DFT results

Within DFT (r2SCAN), Ca3Ni7Pt2 [R-3m] is found to have a ρλ along the worst axis of 20.6 ×10⁻¹⁶ Ω m² and a spin polarization of the current of 18 %.
Within r2SCAN with spin–orbit coupling, NaSb (sodium antimonide) [P21/c] (remark: The undoped crystal's own electrons and holes change the coefficient by 10 μV/K or more up to 10¹⁸ per cm³ at 600 K and up to 10¹⁹ at 900 K, and the second set's often at heavier doping and lower temperature too. Those values, of which some even have their sign reversed, hang on the gap, and on giving electrons and holes the same relaxation time. r2SCAN usually makes a gap too narrow. HSE06 gives these bands a gap of 0.89 eV) is found to have an intrinsic thermopower along the most conductive direction at 600 K of -199 μV/K, an intrinsic thermopower along the most conductive direction at 900 K of -230 μV/K, an intrinsic thermopower along the second most conductive direction at 600 K of -261 μV/K, an intrinsic thermopower along the second most conductive direction at 900 K of -75 μV/K, a thermoelectric power of the undoped crystal along its least conducting principal axis at 600 K of -254 μV/K and a thermoelectric power of the undoped crystal along its least conducting principal axis at 900 K of -193 μV/K.
Within DFT (r2SCAN), the Ba-La-Mg compound BaLa2Mg3 [P4/mmm] is found to have a reflectivity at 450 nm of 51 %, a reflectivity at 550 nm of 57 %, a reflectivity at 633 nm of 56 % and a reflectivity at 650 nm of 57 %.
Sc5Rh4Pd [P4/mmm] was studied in DFT (r2SCAN), where its elastic stiffness constant C11 equals 217 GPa, its elastic stiffness constant C12 equals 88.4 GPa, its elastic stiffness constant C13 equals 130 GPa, its elastic stiffness constant C33 equals 162 GPa, its elastic stiffness constant C44 equals 55.2 GPa and its elastic stiffness constant C66 equals 52.2 GPa.
Holes in Bi2SeS2 [R-3m] was studied in HSE06 with spin–orbit coupling, where its Seebeck coefficient (1e+19 cm⁻³ doping, 900 K) equals 460 μV/K, its Seebeck coefficient (1e+20 cm⁻³ doping, 900 K) equals 370 μV/K and its Seebeck coefficient (1e+21 cm⁻³ doping, 900 K) equals 186 μV/K.
The (001) surface of Ti3CoSi2 [Pnnm] (11.2 Å film) was studied in AM05, where its density of states N(E) averaged over approximately EF ± 0.2 eV equals 1.021 states/eV per atom.
Neutral V_Cd (site 1 of 2) in CdO (cadmium oxide) [Pmmn] (24-atom supercell) was studied in HLE16, where its net spin magnetization integrated over the cell equals 2 μB and its largest single-site spin moment (m_max) equals 0.681 μB.
Electrons in Hf3Ni4Sb4 [I-42m] was studied in HSE06 with spin–orbit coupling, where its Seebeck coefficient (1e+18 cm⁻³ doping, 900 K) equals -236 μV/K, its Seebeck coefficient (1e+19 cm⁻³ doping, 900 K) equals -468 μV/K, its Seebeck coefficient (1e+20 cm⁻³ doping, 900 K) equals -293 μV/K and its Seebeck coefficient (1e+21 cm⁻³ doping, 900 K) equals -124 μV/K.
Within r2SCAN+rVV10, C18H34MnN4O14 [P-1] is found to have a closest Mn–O contact distance of 2.10 angstrom.
Within r2SCAN+U, Mn2In2O7 [Fd-3m] (remark: without LO-TO splitting) is found to have an ω_max(Γ) of 751 cm-1.
SbO(AsO4) [C2/c] (at 600 K) was studied in DFT (r2SCAN), where its phonon thermal conductivity equals 4.2 W/mK, its isotopically pure κph equals 4.2 W/mK, its lattice thermal conductivity of a polycrystal with 100 nm grains equals 3.3 W/mK, its lattice thermal diffusivity αL equals 1.5 mm²/s, its CV/V equals 2.77 MJ/(m³ K) and its specific-heat-weighted anharmonic phonon linewidth in percent of frequency equals 3.6.
Within hybrid DFT (HSE06), B on Al's site next to Y on Al's site in wurtzite AlN [P63mc] is found to have an association energy (p-type limit, EF = Ev, positive means attraction) of 0.64 eV, an association energy (EF = Ev + Eg/2, positive means attraction) of 0.41 eV, an association energy (n-type limit, EF = Ec, positive means attraction) of 0.51 eV and an association energy (neutral pair from neutral constituents, positive means attraction) of 0.41 eV.
Within r2SCAN+rVV10, a film of Ca3BiN(110) on LiNbO2(0001) is found to have an interface separation energy of 1.00 J m-2, a d_min (film–substrate) of 2.38 angstrom and an interface dipole of 1.29 eV.
Within DD-RSH-CAM, Ag_Ti in Ag2Ti4O9 (silver titanium oxide) [C2/m] (4i position, fractional coordinates 0.3, 0, 0.61) is found to have a charge-state transition level (2-/3-) referenced to the VBM of 1.35 eV and a charge-state transition level (2-/3-) under the CBM of 2.90 eV.
Within r2SCAN+U, MnF4 [I41/a] (at 300 K) is found to have a κ_lat (a axis) of 3.2 W/mK, a κ_lat (b axis) of 3.2 W/mK and a lattice thermal conductivity along the c axis of 0.96 W/mK.
Within r2SCAN with HSE06 band edges, O_i in orthorhombic CaO3Ti (at the defect's most favorable μ limit) (remark: By its imaginary polar vibration the perfect crystal would distort at 0 K, and these numbers are for the undistorted form) is found to have a formation energy in the +2 charge state with the Fermi level at the valence band maximum of 0.96 eV, a formation energy in the +1 charge state with the Fermi level at the valence band maximum of 1.86 eV, a formation energy in the 0 charge state with the Fermi level at the valence band maximum of 2.87 eV, a formation energy in the -1 charge state with the Fermi level at the valence band maximum of 5.96 eV and a formation energy in the -2 charge state with the Fermi level at the valence band maximum of 8.12 eV.
Within r2SCAN+rVV10, SrSnSe3 (strontium tin selenide) [Pnma] (at T = 600 K) is found to have a force from third-order IFCs as % of that from second-order IFCs at classical thermal displacements of 28, a percent of heat-carrying phonon scattering due to four-phonon processes of 12 and a Wigner coherence term as a percentage of total κL of 27.
the Ba-Pd-Au compound Ba3PdAu3 [Imm2] was studied in DFT (r2SCAN), where its volume equals 30.9 Å³ per atom.
LiMoS2 (lithium molybdenum sulfide) [P-1] was studied in DFT (r2SCAN), where its volume equals 15.4 Å³ per atom. Experimentally, it has a volume of 15.02 Å³/atom (diffraction).
HfMnSi (hafnium manganese silicide) [P-62m] was studied in DFT (r2SCAN), where its Vzz at the Hf nucleus equals -3.78 ×10²¹ V/m², its asymmetry parameter η of the Hf EFG tensor equals 0.68, its Hf quadrupolar coupling constant CQ (absolute value) equals 308 MHz, its highest nuclear quadrupole resonance frequency of hafnium equals 62.8 MHz, its Vzz at the Mn nucleus equals 1.51 ×10²¹ V/m² and its asymmetry parameter η of the Mn EFG tensor equals 0.01.
Within DFT (r2SCAN), the Sr-La-Zn compound SrLa5Zn4 [P4/mmm] is found to have a magnetization M of 0.01 Bohr magnetons per atom.
Ce2CuScS5 [Cmc21] was studied in DFT (r2SCAN), where its distance to the convex hull equals 4 meV/atom, its cohesive energy equals 5.43 eV/atom and its theoretical density equals 4.90 g/cm3.
Within DFT (r2SCAN), BaGeO3 [P-62m] is found to have a wavenumber ν̃ of the most intense IR line of 799 cm-1, an integrated intensity of the strongest infrared absorption band of 708 km/mol, a total infrared absorption intensity of 2657 km/mol and an ωLO,max of 878 cm-1.
Cs3Cr2I9 (cesium chromium iodide) [P63/mmc] was studied in r2SCAN+U+rVV10, where its distance to the convex hull equals 0.0 meV/atom, its theoretical density equals 4.86 g/cm3 and its formation energy per atom including spin-orbit coupling equals -1.110 eV/atom.
Within DFT (r2SCAN), Na4IrO4 (sodium iridium oxide) [I4/m] is found to have a largest local spin moment inside an integration sphere of 1.17 μB.
Within DFT (r2SCAN), the La-Ag-Zn compound LaAgZn11 [C2/m] is found to have an elastic stiffness constant C44 of 76.3 GPa, an elastic stiffness constant C55 of 49.4 GPa, an elastic stiffness constant C66 of 45.8 GPa, an elastic stiffness constant C15 of 1.0 GPa, an elastic stiffness constant C25 of -0.1 GPa and an elastic stiffness constant C35 of 1.8 GPa.
Within DFT-PBEsol, the Mg-Co-Pb compound MgCo2Pb [P4/mmm] (using the MgCo2Sn cell parameters) is found to have a calculated energy band gap of 0.00 eV.
Sr2RuGa [R3m] (at 4.5 GPa) was studied in OFR2, where its density of states N(E) averaged over approximately EF ± 0.2 eV equals 0.847 states/eV per atom and its Fermi velocity averaged over the Fermi surface equals 3.063 10⁵ m/s.
Na2HoBiS4 (sodium holmium bismuth sulfide) [P2/m] was studied in DFT (r2SCAN) (remark: 4f levels left out), where its distance to the convex hull equals 2 meV/atom, its theoretical density equals 4.92 g/cm3 and its formation energy per atom including spin-orbit coupling equals -1.473 eV/atom.
Holes in CsLi2Cl3 (cesium lithium chloride) [Pbcn] was studied in HSE06 with spin–orbit coupling, where its Seebeck coefficient (1e+18 cm⁻³ doping, 900 K) equals 835 μV/K, its Seebeck coefficient (1e+19 cm⁻³ doping, 900 K) equals 637 μV/K, its Seebeck coefficient (1e+20 cm⁻³ doping, 900 K) equals 439 μV/K and its Seebeck coefficient (1e+21 cm⁻³ doping, 900 K) equals 246 μV/K.
Within PET-OMAD-S (machine-learned potential), PdGa5 [I4/mcm] (+4.5% shear strain between [110] and [001]) is found to have an E_strained − E_unstrained of 2.221 meV/atom and a shear stress σs of 0.920 GPa.
Within r2SCAN+U, the (0 0 1) surface plane of Rb2NaCoF6 (rubidium sodium cobalt fluoride) [Immm] (top layer NaCoF4, then F, from the bulk band edges) is found to have a valence band maximum below the vacuum level of 7.69 eV.